Calculated properties

Al6RhGe2(10-10) surface [P-62m], 5.8-Å-thick slab | PBEsol+DMFT | electronic specific-heat coefficient γ: 8.676 mJ/(mol K²)
ZrNi2Al5 [I4/mmm] | PBEsol+DMFT | electronic specific-heat coefficient γ: 5.992 mJ/(mol K²)
YRuSi [Pnma] | PBEsol+DMFT | electronic specific-heat coefficient γ: 6.174 mJ/(mol K²)
In6TiHfSc4 [I4/mmm], +0.75% equibiaxial strain in (001) | PBEsol+DMFT | electronic specific-heat coefficient γ: 34.42 mJ/(mol K²)
A15 AlV3 | PBEsol+DMFT | electronic specific-heat coefficient γ: 33.176 mJ/(mol K²)
Ru5TaSi4 [P4/mmm], +0.75% equibiaxial strain in (110) | PBEsol+DMFT | electronic specific-heat coefficient γ: 8.25 mJ/(mol K²)
TaNiGa [P-6m2] | PBEsol+DMFT | electronic specific-heat coefficient γ: 7.086 mJ/(mol K²)
Mn2P [I4/mcm], [001], [110] shear strain component = +3.6% | PBEsol+DMFT | electronic specific-heat coefficient γ: 15.369 mJ/(mol K²); vs experiment: unstrained Mn2P (P-62m): Sommerfeld coefficient 23.7 mJ/(mol K²) (by adiabatic calorimetry)
In2CuCoNi2 [P3m1], +3% equibiaxial strain in (0001), other strain components zero | PBEsol+DMFT | electronic specific-heat coefficient γ: 22.476 mJ/(mol K²)
Ni5Pt3 [P4/mmm] | PBEsol+DMFT | electronic specific-heat coefficient γ: 70.312 mJ/(mol K²)
IrFeYSi2 [I-4m2], -1% equibiaxial strain in (001) | PBEsol+DMFT | electronic specific-heat coefficient γ: 6.445 mJ/(mol K²)
C40 VSi2 [P6422] | PBEsol+DMFT | electronic specific-heat coefficient γ: 7.014 mJ/(mol K²); vs experiment: Sommerfeld coefficient 6.06 mJ/(mol K²) (low-temperature specific heat)